Y6MoO12 (R-3) by HSE06 → theoretical band gap 3.62 eV
GaAl2N3 (Cc) by GW (G0W0 from r²SCAN) → theoretical band gap 5.20 eV; vs measured: GaAl2N3 (alloy, P63mc): band gap = 4.87 eV (film, optical transmittance and reflectance)